Benchmark for rock-salt LiF

Lattice constant a: calculated: PBE0 4.009 Å; r2SCAN 3.979 Å; optB88-vdW 4.025 Å; vdW-DF2 4.074 Å; rev-vdW-DF2 4.033 Å; LDA 3.902 Å; r²SCAN+D3 3.959 Å; r²SCAN0 3.957 Å; vdW-DF3-opt2 4.014 Å; PBE 4.059 Å; B3LYP 4.023 Å; r²SCANh 3.977 Å; HSE06 4.011 Å; PBEsol 4.003 Å | measured: 4.017 Å (NaCl type); 4.026 Å (cubic, 298 K, asymmetric X-ray film method)
TO phonon: calculated: LDA 340 cm⁻¹; r2SCAN 319 cm⁻¹; PBEsol 300 cm⁻¹; HSE06+D3 337 cm⁻¹; BEEF-vdW 262 cm⁻¹; PBE0 290 cm⁻¹; revPBE 234 cm⁻¹; rVV10 296 cm⁻¹; PBE 266 cm⁻¹; BLYP 245 cm⁻¹; HSE06 287 cm⁻¹; optB86b-vdW 306 cm⁻¹; PBE+D3 309 cm⁻¹; vdW-DF-cx 313 cm⁻¹ | measured: 307 cm⁻¹ (cubic)
Static dielectric constant: calculated: PBE0 9.89; LDA 8.026; PBE 10.51; HSE06+D3 8.13; revPBE 13.2; RPBE+D3 12.25; HSE06 10.1; BLYP 12.6; r²SCANh 8.42; PBEsol 9.2; r2SCAN 8.5; RPBE 13.7; PBE+D3 9.06; B3LYP 11 | measured: 9 (298 K, dc)
Volume: calculated: HSEsol 7.78 Å³/atom; PBEsol 8.018 Å³/atom; PET-OMATPES (a learned potential that was trained on r²SCAN), at its own relaxed structure and not DFT's 7.82 Å³/atom; the RPA on the volume (on PBEsol's orbitals) 8.01 Å³/atom; LDA 7.483 Å³/atom; PBE+D4 8.258 Å³/atom; HSE06 8.06 Å³/atom; PET-OMat-S+D3(BJ) (machine-learned potential) 7.94 Å³/atom; r²SCAN+D3(BJ) 7.905 Å³/atom; PBE0 8.05 Å³/atom; PBE 8.399 Å³/atom; r2SCAN 7.94 Å³/atom; r²SCAN+SOC 7.931 Å³/atom; r²SCAN+D3(BJ)-ATM 7.822 Å³/atom | measured: 8.17 Å³/atom (diffraction)
Cohesive energy: calculated: diffusion Monte Carlo, on the r²SCAN structure 4.44 eV/atom; r2SCAN 4.4 eV/atom; RPA, on the r²SCAN structure 4.24 eV/atom; r²SCAN+rVV10 4.46 eV/atom; PBE 4.33 eV/atom; the RPA on formation and cohesion (on PBE's orbitals) 4.19 eV/atom; diffusion Monte Carlo on cohesion (with LDA's fixed nodes) 4.45 eV/atom; AFQMC, on the r²SCAN structure 4.45 eV/atom; the RPA on formation and cohesion (on r²SCAN's orbitals) 4.24 eV/atom; AFQMC 4.461 eV/atom | measured: 204 kcal/mol, or 4.42 eV per atom (six-coordinate structure); 849 kJ/mol, or 4.4 eV per atom (298 K, enthalpy of atomization at 25 C)
Band gap: calculated: GW (G0W0@LDA) 13.99 eV; PBE 8.88 eV; PBE+D4 8.98 eV; GW (G0W0@PBE) 13.56 eV; PBE0 12.29 eV; HSE06 11.61 eV; CAM-B3LYP 15.08 eV; revPBE+D3 9.45 eV; r²SCAN0 13.31 eV; PBEsol0 12.10 eV; mBJ 12.32 eV; RPBE+D3 9.04 eV; LDA 9.48 eV; PBEsol 9.09 eV | measured: 13.6 eV (NaCl structure)